Calculated properties

chalcopyrite CuGaS₂ [I-42d] by r2SCAN+rVV10 -> maximum directional lattice thermal conductivity at 300 K from the Boltzmann transport equation with r2SCAN 13.53 W m⁻¹ K⁻¹, gain in phonon thermal conductivity at 300 K on removing isotope scattering (r2SCAN with a dispersion correction) 0.76 %
SnSi₂Te₆ [C2/c] by r2SCAN+rVV10 -> maximum directional lattice thermal conductivity at 300 K from the Boltzmann transport equation with r2SCAN 0.87 W m⁻¹ K⁻¹
Sc₆TeO₁₂ [R-3] by r²SCAN -> maximum directional lattice thermal conductivity at 300 K from the Boltzmann transport equation with r2SCAN 9.27 W m⁻¹ K⁻¹
Be₄GeTe₅ [P3m1], temperature: 300 by r2SCAN+rVV10 -> maximum directional lattice thermal conductivity at 300 K from the Boltzmann transport equation with r2SCAN 15.63 W m⁻¹ K⁻¹, direction-averaged phonon thermal conductivity of the isotopically pure crystal at 300 K from the Boltzmann transport equation with r2SCAN 13.41 W m⁻¹ K⁻¹, 4-phonon to total scattering rate ratio for heat-carrying modes (phonon BTE, r2SCAN, 300 K) 12.4 %, phonon mean free path at 50% cumulative lattice thermal conductivity at 300 K (BTE, r2SCAN) 47.6 nm, lattice thermal conductivity along the a axis at 300 K from the Boltzmann transport equation with r2SCAN 15.63 W m⁻¹ K⁻¹, lattice thermal cond. κ_latt ∥ b (T = 300 K, r2SCAN, Boltzmann eq.) 15.63 W m⁻¹ K⁻¹
Zn4(P2S6)3 [C2/m] by r2SCAN+rVV10 -> maximum directional lattice thermal conductivity at 300 K from the Boltzmann transport equation with r2SCAN 2.30 W m⁻¹ K⁻¹
CdI2-type SnSe₂, temperature: 300 by r2SCAN+rVV10 -> maximum directional lattice thermal conductivity at 300 K from the Boltzmann transport equation with r2SCAN 9.73 W m⁻¹ K⁻¹, direction-averaged phonon thermal conductivity of the isotopically pure crystal at 300 K from the Boltzmann transport equation with r2SCAN 7.12 W m⁻¹ K⁻¹, 4-phonon to total scattering rate ratio for heat-carrying modes (phonon BTE, r2SCAN, 300 K) 4.9 %, phonon mean free path at 50% cumulative lattice thermal conductivity at 300 K (BTE, r2SCAN) 31.7 nm, lattice thermal conductivity along the a axis at 300 K from the Boltzmann transport equation with r2SCAN 9.73 W m⁻¹ K⁻¹, lattice thermal cond. κ_latt ∥ b (T = 300 K, r2SCAN, Boltzmann eq.) 9.73 W m⁻¹ K⁻¹ [experimental value: thermal conductivity = 6.9 W/(m K) (single crystal, in the basal plane, 300 K, laser flash)]
AgAuGa₂Te₄ [I-4], temperature: 300 by r2SCAN+rVV10 -> maximum directional lattice thermal conductivity at 300 K from the Boltzmann transport equation with r2SCAN 0.58 W m⁻¹ K⁻¹, direction-averaged phonon thermal conductivity of the isotopically pure crystal at 300 K from the Boltzmann transport equation with r2SCAN 0.56 W m⁻¹ K⁻¹, 4-phonon to total scattering rate ratio for heat-carrying modes (phonon BTE, r2SCAN, 300 K) 33.5 %, phonon mean free path at 50% cumulative lattice thermal conductivity at 300 K (BTE, r2SCAN) 7.2 nm, lattice thermal conductivity along the a axis at 300 K from the Boltzmann transport equation with r2SCAN 0.58 W m⁻¹ K⁻¹, lattice thermal cond. κ_latt ∥ b (T = 300 K, r2SCAN, Boltzmann eq.) 0.58 W m⁻¹ K⁻¹
Ga₂AlN₃ [Imm2] by r²SCAN -> maximum directional lattice thermal conductivity at 300 K from the Boltzmann transport equation with r2SCAN 149.86 W m⁻¹ K⁻¹
Ag₂AlBSe₄ [I-4] by r2SCAN+rVV10 -> maximum directional lattice thermal conductivity at 300 K from the Boltzmann transport equation with r2SCAN 0.79 W m⁻¹ K⁻¹
Ga4As3P [P-43m] by r2SCAN+rVV10 -> maximum directional lattice thermal conductivity at 300 K from the Boltzmann transport equation with r2SCAN 39.45 W m⁻¹ K⁻¹
Pt₂TiO₆ [P4₂/mnm], temperature: 300 by r²SCAN -> maximum directional lattice thermal conductivity at 300 K from the Boltzmann transport equation with r2SCAN 33.89 W m⁻¹ K⁻¹, direction-averaged phonon thermal conductivity of the isotopically pure crystal at 300 K from the Boltzmann transport equation with r2SCAN 28.32 W m⁻¹ K⁻¹, 4-phonon to total scattering rate ratio for heat-carrying modes (phonon BTE, r2SCAN, 300 K) 3.3 %, phonon mean free path at 50% cumulative lattice thermal conductivity at 300 K (BTE, r2SCAN) 84.4 nm, lattice thermal conductivity along the a axis at 300 K from the Boltzmann transport equation with r2SCAN 25.15 W m⁻¹ K⁻¹, lattice thermal cond. κ_latt ∥ b (T = 300 K, r2SCAN, Boltzmann eq.) 25.15 W m⁻¹ K⁻¹
chalcopyrite BeSnP₂, temperature: 300 by r²SCAN -> maximum directional lattice thermal conductivity at 300 K from the Boltzmann transport equation with r2SCAN 36.83 W m⁻¹ K⁻¹, direction-averaged phonon thermal conductivity of the isotopically pure crystal at 300 K from the Boltzmann transport equation with r2SCAN 42.05 W m⁻¹ K⁻¹, 4-phonon to total scattering rate ratio for heat-carrying modes (phonon BTE, r2SCAN, 300 K) 6.8 %, phonon mean free path at 50% cumulative lattice thermal conductivity at 300 K (BTE, r2SCAN) 431.4 nm, lattice thermal conductivity along the a axis at 300 K from the Boltzmann transport equation with r2SCAN 36.83 W m⁻¹ K⁻¹, lattice thermal cond. κ_latt ∥ b (T = 300 K, r2SCAN, Boltzmann eq.) 36.83 W m⁻¹ K⁻¹